When Co4Si5 (P21/m) is calculated with r²SCAN, the calculated band gap Eg is 0.0 eV. When Cu substituting for Zn (CuZn) in wurtzite zinc selenide (P63mc, No. 186) is calculated with r2SCAN with HSE06 band edges (remark: further charges may be stable), the unpaired-electron count n_unp at a net charge of 0 is 1 and the unpaired-electron count n_unp at a net charge of -1 is 0.00. When Cs3NbO4 (Imm2, No. 44) (-1.5% biaxial strain in the (001) plane) is calculated with Hartree-Fock, the calculated band gap Eg is 12.0 eV. We ran r²SCAN on Mg2Cu3Ge2 (C2/m, No. 12) and found that its perceptual lightness L* is 82, its color coordinate a* is 1, its color parameter b* is 3 and its CIELAB chroma C* is 3. We ran r²SCAN on MgSn2O3 (Pnma, No. 62) and found that its cell volume per atom is 16 A^3/atom. We ran r²SCAN on HoCoSi2 (Cmcm, No. 63) and found that its phonon free energy at 50 K is 42 meV/atom, its phonon free energy at 100 K is 39 meV/atom, its phonon free energy at 200 K is 24 meV/atom, its phonon free energy at 298 K is 0.0 meV/atom, its phonon free energy at 600 K is -115 meV/atom and its phonon free energy at 1000 K is -327 meV/atom. We ran r²SCAN on NaUN2 (R-3m, No. 166) and found that its density is 7.95 g cm⁻³, its decomposition energy ΔEd (compound minus competing phases) is -105 meV/atom and its cohesive energy is 5.30 eV atom⁻¹. We ran r2SCAN + spin-orbit coupling on holes in icosahedral boron arsenide (B6As) and found that its S (900 K, doping 1e+18 cm⁻³) is 816 μV/K, its S (900 K, doping 1e+19 cm⁻³) is 618 μV/K, its S (900 K, doping 1e+20 cm⁻³) is 421 μV/K and its S (900 K, doping 1e+21 cm⁻³) is 232 μV/K. We ran r2SCAN+rVV10 on the TbZn (110) (Pm-3m)/V (110) (Im-3m) interface and found that its work per unit area to separate the interface into two free surfaces is 3.15 J m⁻², its d_min (film–substrate) is 2.67 Å and its V_CPD is -1.34 eV. When SrZn2O3 (Immm, No. 71) is calculated with r2SCAN, quasi-harmonic to first order, the r²SCAN orientation-averaged coefficient of linear thermal expansion at 300 K is 13.7 ppm/°C, the r2SCAN Grüneisen parameter γ at 300 K is 1.84, the αV BT (300 K, r²SCAN) is 5.27 MPa/K, the r2SCAN a-axis CTE at 300 K is 17.1 ppm/°C, the r2SCAN lattice thermal expansion coefficient (1/b)(db/dT) at 300 K is 26.6 ppm/°C and the axial thermal expansivity (1/c)(dc/dT) at 300 K from the r2SCAN meta-GGA is -2.5 ppm/°C. We ran GGA-PBEsol on Pb5GeSe6 (C2/m, No. 12) and found that its lowest q = 0 optical phonon frequency ν_opt (minus sign if imaginary) is -45.81 cm-1. We ran r²SCAN on Mg2HgZnS4 (I-42m, No. 121) (at 300 K) and found that its median mean free path of heat-carrying phonons is 49 nm, its median group speed of heat-conducting phonon modes is 2.2 km s⁻¹ and its thermal-conductivity-weighted median phonon lifetime is 24 ps. We ran r²SCAN on BaZn5 (Cmcm, No. 63) and found that its phonon energy at which the cumulative resistivity at 77 K reaches 50% of its total is 11 meV. When Hf2BSe (R-3m) is calculated with r²SCAN, the Hf-site Vzz is 5.61 ×10²¹ V/m², the EFG asymmetry parameter η at the Hf site is 0.00, the abs(CQ) for Hf is 457 MHz, the highest Hf NQR frequency is 97.9 MHz, the B-site Vzz is 0.08 ×10²¹ V/m² and the EFG asymmetry parameter η at the B site is 0.00. We ran BLYP on KTO (KTaO3) (Pm-3m, No. 221) (remark: the highest polar mode's) and found that its TO phonon frequency at Γ is 493 cm-1. When PtGe3SSe3 (Cm, No. 8) is calculated with r²SCAN (remark: doubtful: it relaxed to a cell whose proportions differ from the given one's by over 8%), the lowest q = 0 optical phonon frequency ν_opt (minus sign if imaginary) is 34.14 cm-1. We ran r2SCAN+rVV10 on VSe2Br2 (P-1, No. 2) and found that its electron effective mass along a direction 24° from [100] is 3.5 m_e, its electron effective mass m* along a direction tilted 16° from the reciprocal axis b* is 6.6 m_e and its effective mass of electrons at an angle of 16° to the crystallographic c axis is 15 m_e. Experimentally, SiO2 (P3221) has a volume of 12.54 Å³/atom (diffraction). We ran mBEEF on beta-cristobalite SiO2 (I-42d) and found that its cell volume per atom is 15 A^3/atom. When the (201) surface plane of SrLa3Te4 (Cmmm, No. 65) (terminated by SrLa3Te4 over SrLa3Te4) is calculated with r2SCAN+rVV10, the work function is 2.8 eV. When the (100) surface plane of CaGa4 (C2/m, No. 12) (terminated by Ga over CaGa2) is calculated with r²SCAN, the work function is 3.9 eV. We ran GGA-PBEsol on Ru2CuAl9 (P-3m1, No. 164) and found that its lowest q = 0 optical phonon frequency ν_opt (minus sign if imaginary) is 97.52 cm-1, its phonon-limited basal-plane resistivity at 300 K is 20.65 micro-ohm cm, its c-axis ρe-ph at 300 K is 35.12 micro-ohm cm, its total EPC strength λ is 0.392 and its electronic mean free path ℓ at 300 K is 7.700 nm. When Si5C (P3m1, No. 156) (-0.8% biaxial strain in the (0001) plane) is calculated with GGA-PBEsol, the calculated band gap Eg is 0.0 eV. We ran HSE06+D3(BJ) on 2H-molybdenum disulphide (P63/mmc, No. 194) and found that its calculated largest energy gap near the Fermi level is 1.254 eV and its calculated energy gap between occupied and unoccupied states is 1.254 eV. When Sc2(SeO3)(SeO4)(TeO3) (P21/c, No. 14) is calculated with r²SCAN, the maximum phonon frequency is 938 cm-1, the highest zone-centre LO frequency is 938 cm-1, the phonon band center is 379 cm-1, the first-moment Debye temperature is 727 K, the maximum phonon gap is 105 cm-1 and the zero-point vibrational energy is 70.5 meV/atom.